Computed values

Bi4GeTe7 in P-3m1, rhodium atom occupying a bismuth lattice site (Rh(Bi)) (site 2 of 2), 1-in-16 replacement by HISS -> computed maximum bandgap in the neighbourhood of the Fermi energy 1.093 eV, computed E_LUMO − E_HOMO 1.093 eV [observed: undoped Bi4GeTe7 (P-3m1): band gap 0.22 eV (0 K, intrinsic conductivity against temperature)]
KNaTa2O6 in Fm-3m, Sr substituting for K, 1 in 4 by HSE06 hybrid DFT -> computed maximum bandgap in the neighbourhood of the Fermi energy 3.663 eV, computed E_LUMO − E_HOMO 0.000 eV
Ag3AsS4 in Pmn21 by B1WC -> computed maximum bandgap in the neighbourhood of the Fermi energy 1.511 eV, computed E_LUMO − E_HOMO 1.511 eV
Br4CuGa in I-4, neutral antisite gallium on the copper sublattice (Ga(Cu)), 30-atom supercell by DD-r2SCANH -> computed maximum bandgap in the neighbourhood of the Fermi energy 4.771 eV, computed E_LUMO − E_HOMO 4.771 eV
Cd5PbS3Se3 in Cm, neutral interstitial lithium (Li(i)), 36-atom supercell by DFT (PBEsol) -> computed maximum bandgap in the neighbourhood of the Fermi energy 0.688 eV, computed E_LUMO − E_HOMO 0.000 eV
Hf3ZrS8, Te substituting for S (next to 2 Hf and 1 Zr) in a sheet, 1 in 24 by WC -> computed maximum bandgap in the neighbourhood of the Fermi energy 0.967 eV, computed E_LUMO − E_HOMO 0.967 eV
Ga5AlP6 in P-4m2 by HISS -> computed maximum bandgap in the neighbourhood of the Fermi energy 2.529 eV, computed E_LUMO − E_HOMO 2.529 eV
MgHN in Ama2 by GW (G0W0@r2SCAN) -> computed maximum bandgap in the neighbourhood of the Fermi energy 4.476 eV, computed E_LUMO − E_HOMO 4.476 eV
rhombohedral germanium telluride, ruthenium atom occupying a germanium lattice site (Ru(Ge)), 1-in-16 replacement by HSE06 hybrid DFT -> computed maximum bandgap in the neighbourhood of the Fermi energy 0.584 eV, computed E_LUMO − E_HOMO 0.584 eV [observed: undoped GeTe (R3m): optical gap 0.5 eV]
Mo3Na2O16Te3 in C2, neutral sodium interstitial (Na(i)), 24-atom supercell by DFT (PBEsol) (remark: doubtful: the cell isn't fully relaxed) -> computed maximum bandgap in the neighbourhood of the Fermi energy 2.194 eV, computed E_LUMO − E_HOMO 0.016 eV [observed: undoped Mo3Na2O16Te3 (C2): band gap 2.95 eV]
Ge15Sn in Cm, neutral interstitial lithium (Li(i)), 48-atom supercell by HSE06 hybrid DFT -> computed maximum bandgap in the neighbourhood of the Fermi energy 0.219 eV, computed E_LUMO − E_HOMO 0.000 eV
F6NaSrV in P312 by PBE0 (remark: doubtful) -> computed maximum bandgap in the neighbourhood of the Fermi energy 4.535 eV
Sr5CaO6 in C2/m, S substituting for O (site 2 of 2), 1 in 24 by r2SCAN meta-GGA -> computed maximum bandgap in the neighbourhood of the Fermi energy 3.703 eV, computed E_LUMO − E_HOMO 3.703 eV
Co5Sb5V4 in I-4, zirconium atom occupying a vanadium lattice site (Zr(V)), 1-in-8 replacement by HSE06 hybrid DFT -> computed maximum bandgap in the neighbourhood of the Fermi energy 1.215 eV, computed E_LUMO − E_HOMO 0.000 eV
zinc tungstate in P2/c, cobalt atom occupying a zinc lattice site (Co(Zn)), 1-in-8 replacement by HSE06 hybrid DFT -> computed maximum bandgap in the neighbourhood of the Fermi energy 3.788 eV, computed E_LUMO − E_HOMO 3.788 eV, cell spin magnetic moment 3 μ_B, largest local magnetic moment (spin contribution) 2.706 μ_B
KNaRbSb in P-3m1, arsenic atom occupying an antimony lattice site (As(Sb)), 1-in-8 replacement by DD-r2SCANH -> computed maximum bandgap in the neighbourhood of the Fermi energy 1.350 eV, computed E_LUMO − E_HOMO 1.350 eV